First-principles data

* As2GeZn [P-4m2, no. 115]: r²SCAN stiffness coefficient c11 134 GPa, stiffness coefficient c12 24.1 GPa, stiffness coefficient c13 50.2 GPa, stiffness coefficient c33 112 GPa, stiffness coefficient c44 55.2 GPa, stiffness coefficient c66 29.7 GPa
* Cl8TlV2 [C2/m, no. 12]: r²SCAN+U+rVV10 D(EF) 0.47 per eV per atom
* C44H30N4 [P-1, no. 2]: HSE06 calculated E_gap 1.97 eV
* crystalline Rh on amorphous HfSiO4 with 4.5 O/nm² between them: r²SCAN with HSE06 band edges (remark: a learned potential made the glass; doubtful) Schottky barrier to the valence band 3.11 eV
* BaBi2Pt [Cmmm, no. 65]: r²SCAN+rVV10 bulk modulus B0 55 GPa
* Pt3Sb [I4/mmm]: r²SCAN total magnetic moment per atom 0.00 μ_B/atom
* YZrAu6 [Pmm2]: r²SCAN resistivity × MFP, worst axis 23.1 ×10⁻¹⁶ Ω m²
* CuPt2Sn4 [R-3m, no. 166]: r²SCAN plasma frequency ωp 5.80 eV, root mean square (RMS) electron velocity on the Fermi surface 8.87 ×10⁵ m/s, ρλ 13.4 ×10⁻¹⁶ Ω m², smallest intraband plasma frequency 4.38 eV, maximum plasma energy ħω_p 6.39 eV, resistivity–mean free path product along the best axis 11.0 ×10⁻¹⁶ Ω m²
* MgN2Ti [I4_1/amd, no. 141]: r²SCAN minimum Ti–N interatomic distance 2.05 Å, minimum Mg–N interatomic distance 2.12 Å
* moissanite-6H (CSi), biaxially strained by +0.5% in the (10-10) plane: Tersoff (force field) cell volume per atom 10.2 A^3/atom [experimental value: unstrained CSi (6-layer polytype, P63mc): volume 10.36 Å³/atom (diffraction)]
* B2CaIrO6 [R-3, no. 148]: r²SCAN principal EFG component Vzz at the O site 8.97 ×10²¹ V/m², O-site field-gradient asymmetry parameter 0.81, O quadrupolar coupling magnitude 5.55 MHz, maximum oxygen nuclear quadrupole resonance (NQR) frequency 1.51 MHz
* AlScTe3 [Pmm2, no. 25], 2/2 superlattice: HSE06 harmonic mean of the directional hole effective masses 0.704 mₑ
* AlCa2 [Pnma, no. 62]: r²SCAN reflectance at a wavelength of 450 nm 59 %, reflectance at a wavelength of 550 nm 60 %, reflectance at a wavelength of 633 nm 57 %, reflectance at a wavelength of 650 nm 58 %
* Rb2Li2ZrO4 [C2/m]: r²SCAN distance to the convex hull 18 meV/atom, cohesive energy 4.83 eV per atom, mass per unit volume 4.53 g/cm^3
* NbW2S5Te [Cm], As substituting for S (site 2 of 5), 20% As: LDA density of electronic states g(E) within roughly 0.4 eV on either side of the Fermi level 0.522 states/eV per atom
* InS4Sb [P2/m, no. 10]: r²SCAN+rVV10 distance to the convex hull 66 meV/atom, cohesive energy 3.36 eV per atom, mass per unit volume 4.38 g/cm^3, formation energy per atom including spin-orbit coupling -0.393 eV per atom